First-principles data

Q: What does DFT-r2SCAN give for InLiS2 [P3m1]?
A: The volume is 20.5 Å³/atom.
When InLiS2 (Pna21) is measured, the volume is 22.43 Å³/atom (diffraction).

Task: estimate the DFT-HSE06 result for NaKO [Cmce].
Answer: volume 19.8 Å³/atom

Q: What does DFT-r2SCAN give for ScSnIO6 [P312] (+2.4% biaxial strain in the (0001) plane)?
A: The volume is 14.5 Å³/atom.

Task: estimate the r2SCAN+U+rVV10 result for KCuInCl6 [C2].
Answer: volume 26.8 Å³/atom

Task: estimate the rev-vdW-DF2 result for Sc2Si4O11 [P-1] (ε_[100] = -0.8%, uniaxial).
Answer: volume 14.6 Å³/atom

Q: What does r2SCAN+rVV10 give for K2PdSe10 [Pbam]?
A: The volume is 29.0 Å³/atom.

Q: What does DFT-r2SCAN give for ZnVTi4 [C2/m]?
A: The volume is 16.3 Å³/atom.

Q: What does DFT-r2SCAN give for TaCoAs [P-62m]?
A: The volume is 13.8 Å³/atom.

Task: estimate the PBEsol+U result for OsAsSe [P21/c].
Answer: volume 17.6 Å³/atom

Q: What does DFT-r2SCAN give for Ga2Ni9Ge [P4/mmm]?
A: The volume is 11.1 Å³/atom.

Q: What does DFT-HSE06 give for AuFeBa2N [P4/mmm]?
A: The volume is 25.4 Å³/atom.

Q: What does EAM (force field) give for AuCu [R-3m]?
A: The volume is 14.7 Å³/atom.
In the lab, AuCu (P4/mmm) shows a volume of 14.39 Å³/atom (diffraction).

Q: What does DFT-r2SCAN give for Ba2CuZnO4 [P4/mmm]?
A: The volume is 17.5 Å³/atom.

Task: estimate the DFT-r2SCAN result for RuCsO3 [R-3m].
Answer: volume 17.2 Å³/atom

Q: What does SevenNet-l3i5 (machine-learned potential) give for CoNbGe [Pnma]?
A: The volume is 14.3 Å³/atom.

Task: estimate the DFT-PBEsol result for Ag7Ir [Fm-3m] (under biaxial strain of +3% in the (001) plane).
Answer: volume 16.4 Å³/atom

Task: estimate the DFT-r2SCAN result for CuMgMo2N3 [P3m1].
Answer: volume 10.3 Å³/atom

Task: estimate the r2SCAN+rVV10 result for SrCsH3 [Pm-3m].
Answer: volume 22.5 Å³/atom

Task: estimate the PET-OMat-S (machine-learned potential) result for hexagonal Li3Sb.
Answer: volume 19.8 Å³/atom
In experiments on it, the volume is 19.88 Å³/atom (diffraction).

Q: What does SevenNet-l3i5 (machine-learned potential) give for Cu3Pt2Ir [Pmmm]?
A: The volume is 13.7 Å³/atom.

Task: estimate the r2SCAN+SOC result for ZnPt2Sc [I4/mmm] (ε_[100] = -1.5%, uniaxial).
Answer: volume 15.5 Å³/atom

Task: estimate the PET-MAD-S 1.6 (machine-learned potential) result for Pd2S [P63/mmc].
Answer: volume 15.9 Å³/atom

Task: estimate the DFT-r2SCAN result for Pt8Re [I4/mmm].
Answer: volume 15.2 Å³/atom

Q: What does vdW-DF3-opt1 give for NiAs-type VS [P63/mmc] (at a pressure of 7.5 GPa)?
A: The volume is 12.5 Å³/atom.
When VS (P63/mmc) at ambient pressure is measured, the volume is 14.21 Å³/atom (diffraction).

Task: estimate the DFT-r2SCAN result for Ga2Cu2Ni2TiHf [P-4m2].
Answer: volume 13.4 Å³/atom

Q: What does DFT-r2SCAN give for UCuAc2S6 [C2/m]?
A: The volume is 24.2 Å³/atom.

Q: What does r2SCAN+U give for Li2Mn2Si4O11 [P-1]?
A: The volume is 11.4 Å³/atom.

Q: What does DFT-r2SCAN give for YK2RbF6 [P21/c]?
A: The volume is 19.5 Å³/atom.

Q: What does DFT-PBEsol give for AgAuScY [P4mm]?
A: The volume is 20.8 Å³/atom.

Q: What does DFT-r2SCAN give for Ca3OSe2 [C2/c]?
A: The volume is 23.4 Å³/atom.

Task: estimate the DFT-r2SCAN result for PtCaN [P42/mmc].
Answer: volume 16.8 Å³/atom

Q: What does DFT-r2SCAN give for Nb3O8 [Pmma]?
A: The volume is 13.5 Å³/atom.